First-principles data

At the r²SCAN level, cubic CaCu3Pt4O12 in Im-3 shows a shortest Cu–O distance of 1.93 angstrom, a shortest Pt–O distance of 2.02 angstrom and a shortest Ca–O distance of 2.62 angstrom.
At the HSE06 + spin-orbit coupling level, electrons in CdUO4 in Cmmm shows a 900 K Seebeck coefficient when doped to 1e+18 carriers per cubic centimeter of -858 μV/K, a 900 K Seebeck coefficient when doped to 1e+19 carriers per cubic centimeter of -660 μV/K, a 900 K Seebeck coefficient when doped to 1e+20 carriers per cubic centimeter of -461 μV/K and a 900 K Seebeck coefficient when doped to 1e+21 carriers per cubic centimeter of -260 μV/K.
According to GGA-PBEsol, hexagonal MgO in P6_3mc (on the lattice of ZnO) (remark: without LO-TO splitting) has a highest optical phonon frequency at Γ of 693 cm-1. Measurements on unstrained MgO (rocksalt, Fm-3m) find a highest zone-centre phonon of 401 cm⁻¹ (powder, IR absorption).
At the HSE level, monoclinic RbGaSi7P2 in P2_1/c shows a theoretical band gap Eg of 1.36 eV.
According to r²SCAN, Y substituting for La (next to 3 As and 3 Se) in La8As4PSe3 in R-3m (1 in 16) has an electronic DOS in a window of about ±0.4 eV centered on the Fermi energy of 0.344 states/eV per atom.
According to r²SCAN with HSE06 band edges, Ni incorporated on the Hf sublattice (Ni_Hf) in orthorhombic HfO2 in Pca2_1 (remark: further charges may be stable) has a number of unpaired electrons per defect of charge +2 of 0.00, a number of unpaired electrons per defect of charge +1 of 1, a number of unpaired electrons per defect of charge 0 of 0.00, a number of unpaired electrons per defect of charge -1 of 1 and a number of unpaired electrons per defect of charge -2 of 2.
According to r²SCAN+rVV10, Rb3HoY2Se6 in C2/m has a hole eff. mass (b direction) of 0.53 mₑ, a hole mass along the a-axis of 0.53 mₑ and a hole effective mass perpendicular to the ab plane of 3.5 mₑ.
According to r²SCAN, cubic CuZnAs in F-43m has a theoretical band gap Eg of 0.00 eV.
According to GGA-PBEsol, rhombohedral Al5NP3As in R3m has a ΔHf of -0.51 eV atom⁻¹.
According to r²SCAN, ZnSeO4 in F-43m has a ΔHf of -0.90 eV atom⁻¹. When ZnSeO4 (phase not stated) is measured, the formation enthalpy is -664.73 kJ/mol (298.15 K, solution calorimetry).
At the r²SCAN level, Dy3CuSiS7 in P63 (at 300 K) shows a cubic force at classical thermal amplitudes (% of harmonic) of 16, a four-phonon percentage of the total scattering rate of heat-carrying phonons of 6 and an off-diagonal contribution to lattice thermal conductivity in percent of 9.
According to HSE, rhombohedral Ca2BiS(11-20) in R-3m (6.0 Å film) has a theoretical band gap Eg of 0.00 eV.
At the r²SCAN+rVV10 level, orthorhombic KHo2CuSe4 in Cmcm (at 300 K) shows an a-axis lattice thermal conductivity of 3.3 W m⁻¹ K⁻¹, a lattice thermal conductivity along the b axis of 1.7 W m⁻¹ K⁻¹ and a κ_lat (c axis) of 1.7 W m⁻¹ K⁻¹.
At the r²SCAN level, trigonal Sc3Ru2Ir in P-3m1 shows a ΔHf of -0.78 eV atom⁻¹.
According to r²SCAN, tetragonal Bi2SF4 in P4_2/mnm has a per-atom electron population of the occupied Bi(6s) states of 1.9, a Bi 6s-band center vs. VBM (occupied states) of -8.93 eV, a per-atom electron population of the occupied Bi(6p) states of 1.2, a Bi 6p-band center vs. VBM (occupied states) of -4.33 eV, a per-atom electron population of the occupied S(3p) states of 4.7 and a S 3p-band center vs. VBM (occupied states) of -1.50 eV.
At the PET-OMat-S (machine-learned potential) level, ScNiMg in P-62m shows a mean atomic volume of 17.6 Å³ per atom.
At the r²SCAN level, Sc3Zn2Ga3 in Cmcm shows a second-order elastic constant C11 of 169 GPa, a second-order elastic constant C12 of 62.0 GPa, a second-order elastic constant C13 of 47.7 GPa, a second-order elastic constant C22 of 148 GPa, a second-order elastic constant C23 of 53.2 GPa and a second-order elastic constant C33 of 168 GPa.
According to r²SCAN, cubic Y6Pt13Al4 in Im-3m has an Y 4d partial density of states at the Fermi level per eV per Y atom of 0.40, a Pt 5d partial density of states at the Fermi level per eV per Pt atom of 0.093 and an Al 3p partial density of states at the Fermi level per eV per Al atom of 0.25.
According to r²SCAN, ZrCoNiAl in F-43m (remark: metallic, and in good metals electrons carry most of the heat) has a ratio of bulk modulus to shear modulus of 1.78, a compressional wave velocity of 6.34 km s⁻¹, a shear wave velocity of 3.59 km s⁻¹, an average sound velocity of 3.99 km s⁻¹, a TD of 491 K and a minimum lattice thermal conductivity of 1.3 W m⁻¹ K⁻¹.
According to r²SCAN, L21 TmAu2In has an ωp of 6.85 eV, a Fermi velocity vF (rms) of 9.71 ×10⁵ m/s and a ρλ of 11.0 ×10⁻¹⁶ Ω m².
According to r²SCAN, triclinic Ag3(AsF6)F6 in P-1 (remark: without LO-TO splitting) has a highest optical phonon frequency at Γ of 716 cm-1.
At the r²SCAN level, a (010)-oriented surface of anhydrite (CaSO4) (terminated by 2 O over CaS) shows an E_surf of 0.45 J m-2.
At the r²SCAN level, hexagonal Y3CuGeS7 in P6_3 (at 300 K) shows a lattice thermal conductivity along the a axis within a single 100 nm grain of 1.3 W m⁻¹ K⁻¹, a lattice thermal conductivity κL of an individual 100 nm crystallite along the b axis of 1.3 W m⁻¹ K⁻¹ and a lattice thermal conductivity along the c axis within a single 100 nm grain of 1.7 W m⁻¹ K⁻¹.
According to r²SCAN, monoclinic Mg8In2Sn in C2/m has a shear modulus μ of 20.0 GPa, a modulus of elasticity of 52.3 GPa, a Poisson's ratio of 0.31, a density of 3.64 g cm⁻³, a bulk modulus of 45.0 GPa and a universal anisotropy index A^U of 0.17.
At the r²SCAN level, hexagonal La6InGe2 in P-62m shows an electronic DOS in a window of about ±0.2 eV centered on the Fermi energy of 0.916 states/eV per atom.
At the r²SCAN level, tetragonal Ra3AlO5 in I4/mcm shows a Fermi-level density of states g(EF) in the presence of SOC of 0.46 per eV per atom.
At the r²SCAN level, Pd7AgGa2 in I4/mmm shows a per-atom electron population of the occupied Pd(4d) states of 9.4, a mean energy of the filled palladium 4d states measured from the Fermi level of -2.42 eV, a per-atom electron population of the occupied Ag(4d) states of 9.8, a mean energy of the filled silver 4d states measured from the Fermi level of -4.19 eV, a per-atom electron population of the occupied Ga(4s) states of 1.2 and a mean energy of the filled gallium 4s states measured from the Fermi level of -6.89 eV.
According to r²SCAN, monoclinic Y2AgZn2 in C2/m has a theoretical band gap Eg of 0.00 eV.
At the r²SCAN level, triclinic CsVOBrCl3 in P1 (remark: doubtful) shows a me* of 3.04 mₑ.
At the r²SCAN + spin-orbit coupling level, mobile electrons in monoclinic LiNb3O8 in P2_1/c (remark: The electrons are so heavy that they may hop rather than move in bands, which the calculation assumes) shows a 300 K Seebeck coefficient when doped to 1e+18 carriers per cubic centimeter of -690 μV/K, a 300 K Seebeck coefficient when doped to 1e+19 carriers per cubic centimeter of -492 μV/K, a 300 K Seebeck coefficient when doped to 1e+20 carriers per cubic centimeter of -296 μV/K and a 300 K Seebeck coefficient when doped to 1e+21 carriers per cubic centimeter of -113 μV/K.
At the PBEsol on HSE06 bands + spin-orbit coupling level, free holes in 1T-ZrSe2 in P-3m1 shows a charge-carrier drift mobility μ at a temperature of 300 K of 79 cm²/(V s), a μw (300 K) of 38 cm²/(V s), a diffusivity D (T = 300 K) of 2.0 cm²/s, a transport lifetime τtr at room temperature of 21 fs, a relative contribution of the acoustic branches to electrical resistivity (nearest 5%) of 5 and a conductivity effective mass at room temperature of 0.46 mₑ.
At the r²SCAN+rVV10 with HSE06 band edges level, the single-layer WSSe (S side down)/Ti (0001) interface (remark: the sheet didn't stay whole; this method failed a lab check: a barrier's change between two contacts, against spectra) shows an n-type Schottky barrier height of 0.744 eV and a p-type Schottky barrier height of 1.19 eV.